DFT results

CdTe2Zn (space group R3m, No. 160) by r2SCAN + spin-orbit coupling → undoped conductivity σ along lattice vector a divided by scattering time τ at 600 K 0.00016 ×10¹⁸ per Ω m s, undoped conductivity σ along lattice vector a divided by scattering time τ at 900 K 0.0080 ×10¹⁸ per Ω m s, intrinsic σ/τ along c at 600 K 0.00011 ×10¹⁸ per Ω m s, intrinsic σ/τ along c at 900 K 0.0056 ×10¹⁸ per Ω m s
CaS2Sn (space group P2_1/m, No. 11), at 300 K by r2SCAN+rVV10 → κ_lat (a axis) 2.2 W/m-K, lattice thermal conductivity along [010] 2.8 W/m-K, lattice thermal conductivity along [001] 1.2 W/m-K
CsMnBr3 (space group P63/mmc) by r2SCAN+rVV10 → cell volume per atom 31.6 A^3/atom; vs experimental value: volume 32.76 Å³/atom (diffraction)
BiCu3O2(SeO3)2Br (space group Pmmn) by r2SCAN+rVV10 → C44 27.5 GPa, C55 22.5 GPa, C66 30.4 GPa
CsAuTe (space group Pmma), at 300 K by r2SCAN+rVV10 → median speed of heat-carrying phonons along the highest-κ direction 0.91 km/s, κ-weighted median phonon lifetime for transport along the most conductive direction 3.3 ps
TiPd3In (space group C2/c) by r2SCAN → V_zz(Ti) 0.88 ×10²¹ V/m², (V_xx − V_yy)/V_zz at the Ti site 0.86, Ti quadrupolar coupling constant C_Q (absolute value) 5.25 MHz, highest-frequency Ti NQR line 1.04 MHz, V_zz(In) 2.24 ×10²¹ V/m², (V_xx − V_yy)/V_zz at the In site 0.73
MoNiTi2 (space group Fm-3m, No. 225) by r2SCAN (remark: without LO-TO splitting) → highest optical phonon frequency at Γ 270 cm⁻¹
CuLa3 (space group Pnma, No. 62) by PET-OMat-S (machine-learned potential) → ΔH_f -0.07 eV per atom
BaBiBSe4 (space group P21/m) by r2SCAN+rVV10 → electron effective mass m* 0.55 mₑ
Hf2NbS8Zr (space group Pm, No. 6), neutral native S interstitial (S_i), 24-atom cell by HISS → electronic density of states near the Fermi level (within about 0.4 eV) 0.016 states/eV per atom
Hf2Cu7 (space group C2/m) by r2SCAN → interband contribution to ε_2 at 3 eV 13, interband contribution to ε_2 at 5 eV 6.9
Hf5Zn4Zr (space group P4/mmm, No. 123) by r2SCAN → plasma frequency 2.69 eV, rms Fermi velocity ⟨v_F²⟩^(1/2) 3.29 ×10⁵ m/s, ρ_0λ product 25.2 ×10⁻¹⁶ Ω m², minimum unscreened plasma frequency 1.14 eV, highest plasma frequency ω_p in any direction 3.20 eV, ρλ product along the best axis 18.6 ×10⁻¹⁶ Ω m²
C3Hf4N (space group Pm-3m, No. 221) by r2SCAN → bulk resistivity at room temperature 14.1 μΩ·cm
EuLu2Te4 (space group P2/m) by HSE06 → calculated VBM–CBM gap 0.82 eV
NW (space group Pnma, No. 62) by r2SCAN → reflectivity (450 nm) 50 %, reflectivity (550 nm) 55 %, reflectivity (633 nm) 60 %, reflectivity (650 nm) 60 %
Ga5La3O14Sn (space group P321, No. 150) by GW (G0W0@r2SCAN) → calculated E_g^dir 5.88 eV, Z_VBM 0.77, Z_CBM 0.84, calculated band gap with SOC 5.79 eV, calculated min. direct gap (incl. SOC) 5.88 eV; vs experimental value: band gap 4.6 eV (langasite family)